Computed values

r2SCAN+rVV10 run on NiIn2Se4 in P1, no. 1 finished: vibrational entropy (50 K) = 44.8 J/(mol K), vibrational entropy (100 K) = 110.6 J/(mol K), vibrational entropy (200 K) = 209.3 J/(mol K), vibrational entropy (298 K) = 274.4 J/(mol K), vibrational entropy (600 K) = 392.7 J/(mol K), vibrational entropy (1000 K) = 481.6 J/(mol K)
r2SCAN+rVV10 run on C2H6N4NaO4P in C2/c, no. 15 finished: vibrational entropy (50 K) = 22 J/(mol K), vibrational entropy (100 K) = 67 J/(mol K), vibrational entropy (200 K) = 151 J/(mol K), vibrational entropy (298 K) = 225 J/(mol K), vibrational entropy (600 K) = 409 J/(mol K), vibrational entropy (1000 K) = 581 J/(mol K)
r²SCAN run on CsCl-type ScIr finished: vibrational entropy (50 K) = 5.4 J/(mol K), vibrational entropy (100 K) = 20.0 J/(mol K), vibrational entropy (200 K) = 45.4 J/(mol K), vibrational entropy (298 K) = 63.2 J/(mol K), vibrational entropy (600 K) = 96.8 J/(mol K), vibrational entropy (1000 K) = 122.0 J/(mol K)
r²SCAN run on ordered Mg0.5Cd0.5S in Cm, no. 8 finished: vibrational entropy (50 K) = 8.4 J/(mol K), vibrational entropy (100 K) = 21.4 J/(mol K), vibrational entropy (200 K) = 44.6 J/(mol K), vibrational entropy (298 K) = 61.6 J/(mol K), vibrational entropy (600 K) = 94.6 J/(mol K), vibrational entropy (1000 K) = 119.6 J/(mol K)
r²SCAN run on SrBiO2F in P21/m, no. 11 finished: vibrational entropy (50 K) = 17.0 J/(mol K), vibrational entropy (100 K) = 48.5 J/(mol K), vibrational entropy (200 K) = 103.0 J/(mol K), vibrational entropy (298 K) = 143.5 J/(mol K), vibrational entropy (600 K) = 224.0 J/(mol K), vibrational entropy (1000 K) = 286.0 J/(mol K)
r2SCAN+U+rVV10 run on CrOCl (chromium(III) oxychloride) in Pmmn, no. 59 finished: vibrational entropy (50 K) = 3.9 J/(mol K), vibrational entropy (100 K) = 14.1 J/(mol K), vibrational entropy (200 K) = 38.4 J/(mol K), vibrational entropy (298 K) = 59.7 J/(mol K), vibrational entropy (600 K) = 105.6 J/(mol K), vibrational entropy (1000 K) = 142.2 J/(mol K); vs lab value: standard entropy 68.245 J/(mol K) (298 K)
r²SCAN run on SrCaYBiO6 in P-1, no. 2 finished: vibrational entropy (50 K) = 17 J/(mol K), vibrational entropy (100 K) = 63 J/(mol K), vibrational entropy (200 K) = 157 J/(mol K), vibrational entropy (298 K) = 233 J/(mol K), vibrational entropy (600 K) = 390 J/(mol K), vibrational entropy (1000 K) = 513 J/(mol K)
r²SCAN run on Cr3Ga in Pm-3n, no. 223 finished: vibrational entropy (50 K) = 6.8 J/(mol K), vibrational entropy (100 K) = 32.8 J/(mol K), vibrational entropy (200 K) = 83.6 J/(mol K), vibrational entropy (298 K) = 119.6 J/(mol K), vibrational entropy (600 K) = 186.8 J/(mol K), vibrational entropy (1000 K) = 237.2 J/(mol K)
r2SCAN+rVV10 run on Cs2PtO2 in I4/mmm finished: vibrational entropy (50 K) = 47.0 J/(mol K), vibrational entropy (100 K) = 100.0 J/(mol K), vibrational entropy (200 K) = 167.5 J/(mol K), vibrational entropy (298 K) = 210.5 J/(mol K), vibrational entropy (600 K) = 291.5 J/(mol K), vibrational entropy (1000 K) = 354.0 J/(mol K)
r²SCAN run on SrMg(SO4)2 in R-3, no. 148 finished: vibrational entropy (50 K) = 16 J/(mol K), vibrational entropy (100 K) = 59 J/(mol K), vibrational entropy (200 K) = 143 J/(mol K), vibrational entropy (298 K) = 212 J/(mol K), vibrational entropy (600 K) = 372 J/(mol K), vibrational entropy (1000 K) = 510 J/(mol K)
r²SCAN run on MgSnP2 in I-42d, no. 122 finished: vibrational entropy (50 K) = 11.6 J/(mol K), vibrational entropy (100 K) = 34.4 J/(mol K), vibrational entropy (200 K) = 78.0 J/(mol K), vibrational entropy (298 K) = 111.2 J/(mol K), vibrational entropy (600 K) = 176.4 J/(mol K), vibrational entropy (1000 K) = 226.4 J/(mol K)
r²SCAN run on Sr4RhNbO8 in Cmmm, no. 65 finished: vibrational entropy (50 K) = 25 J/(mol K), vibrational entropy (100 K) = 94 J/(mol K), vibrational entropy (200 K) = 228 J/(mol K), vibrational entropy (298 K) = 333 J/(mol K), vibrational entropy (600 K) = 550 J/(mol K), vibrational entropy (1000 K) = 722 J/(mol K)
r²SCAN run on Y3Ni4B4C3 in I4/mmm, no. 139 finished: vibrational entropy (50 K) = 10 J/(mol K), vibrational entropy (100 K) = 56 J/(mol K), vibrational entropy (200 K) = 168 J/(mol K), vibrational entropy (298 K) = 265 J/(mol K), vibrational entropy (600 K) = 472 J/(mol K), vibrational entropy (1000 K) = 641 J/(mol K)
r2SCAN+rVV10 run on AgSc5Te8 in F-43m, no. 216 finished: vibrational entropy (50 K) = 101 J/(mol K), vibrational entropy (100 K) = 245 J/(mol K), vibrational entropy (200 K) = 448 J/(mol K), vibrational entropy (298 K) = 580 J/(mol K), vibrational entropy (600 K) = 819 J/(mol K), vibrational entropy (1000 K) = 995 J/(mol K)
r²SCAN run on MgIrO4 in Pnc2, no. 30 finished: vibrational entropy (100 K) = 18.0 J/(mol K), vibrational entropy (200 K) = 57.6 J/(mol K), vibrational entropy (298 K) = 96.0 J/(mol K), vibrational entropy (600 K) = 183.0 J/(mol K), vibrational entropy (1000 K) = 255.6 J/(mol K)
r²SCAN run on MgSO4 in Pnma finished: vibrational entropy (50 K) = 4.2 J/(mol K), vibrational entropy (100 K) = 20.4 J/(mol K), vibrational entropy (200 K) = 57.6 J/(mol K), vibrational entropy (298 K) = 91.2 J/(mol K), vibrational entropy (600 K) = 169.8 J/(mol K), vibrational entropy (1000 K) = 238.2 J/(mol K); vs lab value: standard entropy 91.62 J/(mol K) (298.15 K, critical compilation of calorimetric data)